DFT results

Compound & Symmetry & Case & Functional & Remark & Result & experiment \\
\hline
La2CrN4 & Pnma & - & r2SCAN & - & enthalpy of formation -1.36 eV/atom & - \\
NbVO$_{5}$ & Pnma & - & r2SCAN & - & non-SOC r2SCAN band gap 2.34 eV & - \\
MoCo2 & Cmcm & at 15 GPa & PBEsol & - & N(E) within ~0.2 eV of E$_{F}$ 1.042 states/eV per atom & - \\
Y$_{6}$TeSe$_{2}$S$_{3}$ & C2/m & - & r2SCAN & - & density of electronic states at ε$_{F}$ 0.32 per eV per atom & - \\
Fe$_{3}$Ir$_{3}$Co$_{8}$ & Cmmm & +3% uniaxial strain parallel to [010] & r2SCAN & - & magnetization M 1.86 μB per atom & - \\
Cd$_{2}$ScSbO$_{6}$ & R3 & - & r2SCAN & - & elastic tensor component C$_{15}$ -4.0 GPa & - \\
LaNiPdSnAs & P4/nmm & - & r2SCAN & - & ρ × λ (worst axis) 72.7 ×10⁻¹⁶ Ω m² & - \\
Al$_{0.8125}$Ga$_{0.1875}$P–ZnS$_{0.8125}$Se$_{0.1875}$ heterointerface grown on ZnS$_{0.8125}$Se$_{0.1875}$(110) & - & - & HSE06 with spin–orbit coupling & this method failed a lab check: barrier for electrons & conduction band step from Al$_{0.8125}$Ga$_{0.1875}$P to ZnS$_{0.8125}$Se$_{0.1875}$ 0.317 eV & - \\
Ni$_{5}$GaP & P4/mmm & cell parameters taken from Pd$_{5}$GaP & HSEsol & - & theoretical E$_{g}$ 0.00 eV & - \\
InGa$_{3}$Al$_{2}$As$_{2}$Sb$_{4}$ & P1 & +2% uniaxial strain parallel to [010] & HSE06 & - & theoretical E$_{g}$ 0.90 eV & - \\
Si(110)/MoSi$_{2}$(001) heterointerface with In atoms occupying Si sites & - & 2D concentration of 0.8×10¹⁴ atoms per cm² & r2SCAN & an idealized interface; this method failed its lab check & Schottky barrier height change for electrons relative to the clean interface 0.02 eV & - \\
Y$_{3}$GaS$_{6}$ & Cmc2$_{1}$ & - & r2SCAN & signs depend on the cell's orientation & second-harmonic generation coefficient d33 -9.89 pm/V; second-harmonic generation coefficient d32 7.26 pm/V; second-harmonic generation coefficient d31 6.10 pm/V & - \\
zinc-blende gallium arsenide & F-43m & +1.5% uniaxial strain parallel to [001] & SCAN & - & volume 23.0 Å³/atom & unstrained GaAs (F-43m): volume 22.59 Å³/atom (diffraction) \\
Be2TeO & Cm & - & r2SCAN & - & direction-averaged hole mass m$_{h}$ (harmonic mean) 0.615 m0; isotropic shear modulus μ (Hill approximation) 29.82 GPa; E$_{VRH}$ 75.63 GPa; ω$_{max}$(Γ) of the simulation cell 1021 cm^-1; ν$_{VRH}$ 0.268; polycrystalline longitudinal sound velocity 4.839 km s⁻¹ & - \\
Au$_{8}$Zn$_{2}$Sn & C2/m & - & r2SCAN & - & N(E) within ~0.4 eV of E$_{F}$ 0.263 states/eV per atom & - \\
Zn$_{2}$V$_{3}$O$_{8}$ & P-1 & - & r²SCAN+U & - & density of states effective mass for electrons 6.8 m0; effective density of states in the conduction band at 300 K 4.5e+20 per cm³; energy separation to the next conduction band of the same spin 0.08 eV; hole effective mass 4.3 m0; m$_{dh}$* 4.9 m0; VB effective density of states at 300 K 2.7e+20 per cm³ & - \\
FrAgPS3 & C2/m & - & r2SCAN & - & non-SOC r2SCAN band gap 2.40 eV & - \\
Ca3AlAs3 & Pnma & - & r²SCAN+rVV10 & - & density ρ 3.63 g/cm3; decomposition energy (negative if stable) -28 meV/atom; cohesive energy 4.07 eV/atom & - \\
AlB$_{4}$N$_{4}$P & R3m & [11-20], [1-100] shear strain component = +2.4% & HSE06 & doubtful & theoretical E$_{g}$ 0.27 eV & - \\
HfZrNi4Si4 & Cmmm & 1 + 1 superlattice & PBEsol & - & theoretical E$_{g}$ 0.00 eV & - \\
LaCoPN & P4/nmm & - & r2SCAN & - & elastic tensor component C$_{11}$ 272 GPa; elastic tensor component C$_{12}$ 99.0 GPa; elastic tensor component C$_{13}$ 101 GPa; elastic tensor component C$_{33}$ 334 GPa; elastic tensor component C$_{44}$ 93.3 GPa; elastic tensor component C$_{66}$ 101 GPa & - \\
VAl$_{12}$ & Im-3 & mercury substituting for aluminum (Hg$_{\mathrm{Al}}$), 1-in-24 replacement & AM05 & - & N(E) within ~0.4 eV of E$_{F}$ 0.547 states/eV per atom & - \\
La$_{3}$Ge$_{2}$ & P4/mbm & - & r2SCAN & - & electric field gradient V$_{zz}$ at Ge 10.2 ×10²¹ V/m²; electric field gradient asymmetry η at the germanium nucleus 0.30; Ge quadrupolar coupling constant C$_{Q}$ (absolute value) 48.3 MHz; highest pure quadrupole resonance frequency of germanium 7.99 MHz & - \\
V$_{2}$O$_{5}$(001) [P2$_{1}$/m]/K$_{3}$Bi(0001) [P6$_{3}$/mmc] heterointerface & - & - & r²SCAN+rVV10 with HSE06 band edges & - & valence band step from K$_{3}$Bi to V$_{2}$O$_{5}$ -2.61 eV & - \\
CaMg$_{2}$F$_{6}$ & C2/m & T/K = 300 & r2SCAN & - & phonon frequency below which 50% of the heat is carried 68 cm^-1; phonon frequency below which 90% of the heat is carried 282 cm^-1 & - \\
HfNbMo$_{14}$ & Cmmm & - & r2SCAN & - & bare conduction-electron plasma energy E$_{p}$ 7.06 eV; minimum principal-axis bare plasma energy ħω_p,min 6.69 eV; lowest plasmon excitation energy 11.13 eV; plasmonic FOM (−Re ε/Im ε) at 633 nm 0.05; solar absorptance of an opaque sample 33 %; daylight transmission at 10 nm thickness 14 % & - \\
Ti2MnAu & P4/mmm & - & r2SCAN & - & elastic tensor component C$_{11}$ 185 GPa; elastic tensor component C$_{12}$ 67.0 GPa; elastic tensor component C$_{13}$ 101 GPa; elastic tensor component C$_{33}$ 141 GPa; elastic tensor component C$_{44}$ 93.7 GPa; elastic tensor component C$_{66}$ 36.2 GPa & - \\
SnGe$_{2}$SiO$_{8}$ & C2/m & - & r2SCAN & - & volume 9.5 Å³/atom & - \\
LaCuAl$_{2}$Si & I4mm & - & r2SCAN & - & electric field gradient V$_{zz}$ at La 6.56 ×10²¹ V/m²; electric field gradient asymmetry η at the lanthanum nucleus 0.00; La quadrupolar coupling constant C$_{Q}$ (absolute value) 32.7 MHz; highest pure quadrupole resonance frequency of lanthanum 7.00 MHz; electric field gradient V$_{zz}$ at Cu 0.72 ×10²¹ V/m²; electric field gradient asymmetry η at the copper nucleus 0.00 & - \\
In(101) on Hf-ended SrHfO3(010) (orthorhombic perovskite structure) & - & - & r²SCAN+rVV10 with HSE06 band edges & - & Schottky barrier Φ$_{n}$ 2.06 eV & - \\
BaCu$_{2}$Ge & R-3m & - & r2SCAN & - & density ρ 6.36 g/cm3; decomposition energy (negative if stable) 75 meV/atom; cohesive energy 3.71 eV/atom; density of states at the Fermi level 0.39 per eV per atom & - \\
RhNi$_{7}$ & Fm-3m & - & PBEsol & without LO-TO splitting & highest optical phonon frequency at Γ 314 cm^-1 & - \\